DFT results

r²SCAN run on CaY2F8 (Fmm2) finished: ∂E_g/∂p = 46.3 meV/GPa, theoretical volume deformation potential of the band gap a_V = -3.58 eV, theoretical V(∂E_g^dir/∂V) = -3.42 eV, inverse volume compressibility = 77.3 GPa
HSE06 + spin-orbit coupling run on SrYCuSe3 (Cmcm), holes finished: thermoelectric power (TEP) at 900 K with doping of 1e+18 per cubic centimetre = 652 μV K⁻¹, thermoelectric power (TEP) at 900 K with doping of 1e+19 per cubic centimetre = 454 μV K⁻¹, thermoelectric power (TEP) at 900 K with doping of 1e+20 per cubic centimetre = 264 μV K⁻¹, thermoelectric power (TEP) at 900 K with doping of 1e+21 per cubic centimetre = 108 μV K⁻¹
r²SCAN run on La2NiGa12 (P4/nbm) finished: electronic density of states at the Fermi level N(E_F) = 0.24 per eV per atom
r²SCAN run on LaNi2GeSb (P4/nmm, #129) (remark: metallic, and in good metals electrons carry most of the heat) finished: longitudinal acoustic velocity = 4.63 km/s, minimum lattice thermal conductivity = 0.74 W/(m K)
r²SCAN+rVV10 run on RhAuBi4 (P4/mmm, #123) finished: formation energy per atom = -0.1 eV per atom
r²SCAN run on Ruddlesden-Popper Ba2SnO4 (I4/mmm) finished: position of the strongest Raman peak = 524 cm^-1, area percentage of the strongest Raman peak = 72, Raman efficiency (strongest line) = 160 ×10⁻⁹ per cm per sr, Raman efficiency (total) = 220 ×10⁻⁹ per cm per sr, average electronic dielectric constant = 3.99
HSE run on K2AlF6 (P-3m1, #164), (10-10) face, 9.7-Å-thick slab (remark: doubtful: a missing or small moment may come from starting with too little spin, or none) finished: theoretical bandgap = 0.0 eV
r²SCAN run on Ca2Rh3Si (P6_3/mmc, #194) finished: electronic density of states at the Fermi level N(E_F) = 0.66 per eV per atom
r²SCAN+U run on bixbyite-type Ti2O3 finished: modulus of elasticity in shear = 65 GPa, elastic modulus = 175 GPa; vs experimental value: Ti2O3 (R-3c): shear modulus = 94.5 GPa
r²SCAN+rVV10 run on P21/m V2O5(001) on P-6m2 InSe(0001) finished: work of separation = 0.229 J/m^2, smallest cross-interface atomic separation = 3.02 Å
r²SCAN run on marcasite-type FeSe2 (Pnnm, #58), (010) face, Se-terminated, with Fe beneath finished: change in distance of the outermost Se atoms from the slab midplane on relaxation = 0.03 Å
revPBE run on marcasite CrSb2 (remark: in its own antiferromagnetic order) finished: magnetic moment = 0.0 Bohr magnetons per atom; vs experimental value: CrSb2 (I4/mcm): saturation moment per atom = 0.4 μB (saturation moment)
r²SCAN run on ZnCd2Se3 (P3m1, #156), uniaxial [0001] strain of -2% finished: lowest optical phonon frequency at Γ (imaginary shown as negative) = 22.50 cm^-1
r²SCAN+rVV10 with HSE06 band edges run on Cu2SiSe3(010) (Cc)/ScPtSb(110) (F-43m) junction finished: valence band discontinuity ΔE_v (positive if higher in Cu2SiSe3) = -0.83 eV, conduction band discontinuity ΔE_c (positive if higher in Cu2SiSe3) = -0.20 eV
r²SCAN run on SrCaZn (Pnma, #62), (001) face finished: surface energy per unit area = 0.5 J/m^2
r²SCAN+rVV10 shifted to the HSE06 gap run on Rb2MgPo2 (Ibam, #72) finished: theoretical energy difference ΔE (absorption onset minus band gap) = 0.21 eV, threshold energy for direct absorption of 10 per micrometer = 3.34 eV, 589 nm absorption coefficient due to k-conserving transitions = 0.00 per μm, theoretical maximum power conversion efficiency of a 0.5 μm thick solar cell from direct absorption = 12.6 %
GFN1-xTB (tight binding) run on Ga4PAs2Sb (I-4, #82), uniaxial [110] strain of -2% finished: average volume per atom = 25 Å³/atom
r²SCAN+U run on MgCoBO4 (Pnma, #62) finished: conduction-band effective mass along c = 1.6 m0, effective electron mass in the b direction = 3.3 m0
r²SCAN+rVV10 with HSE06 band edges run on BaCO3(001) (Pnma)/Cu2O(111) (Pn-3m) junction finished: valence band discontinuity ΔE_v (positive if higher in BaCO3) = -2.54 eV, conduction band discontinuity ΔE_c (positive if higher in BaCO3) = 1.78 eV
r²SCAN run on Ca3Y3MgS8 (R-3m, #166) finished: 450 nm reflectance = 16 %, 550 nm reflectance = 13 %, 633 nm reflectance = 10 %, 650 nm reflectance = 9 %
HSE run on SrZnC2N4 (P2_1/m, #11), S substituting for N (S_{N}) (site 2 of 3), site fraction 1/16 finished: unit-cell edge length a = 3.672 Å, lattice parameter b = 6.502 Å, lattice parameter c = 10.15 Å, mean shortest interatomic distance from the doping site = 1.691 Å, relative variation of the volume per atom = 2.315 %
r²SCAN run on Ca2Pt4Ge3Si (P-4m2, #115), (001) face, Ca-terminated, with Pt beneath and, on the other side, Ge-terminated, with 2 Pt beneath finished: average surface formation energy = 1.14 J/m^2, mean direction-averaged surface stress (tensile positive) = -0.3 N/m
HSE run on Li5Ni (P-62m), on the lattice of Li5Pd finished: lowest optical phonon frequency at Γ (imaginary shown as negative) = 101.6 cm^-1
r²SCAN run on TiVPd8 (P4/m, #83) finished: electronic density of states near the Fermi level (within about 0.4 eV) = 0.826 states/eV per atom, spin polarisation in the vicinity of the Fermi level = 21.29 %, maximum zone-centre vibrational frequency of the computational cell = 207.5 cm^-1, alloy formation enthalpy from the I4/m parent compounds TiPd4 and VPd4 = -15.55 meV atom⁻¹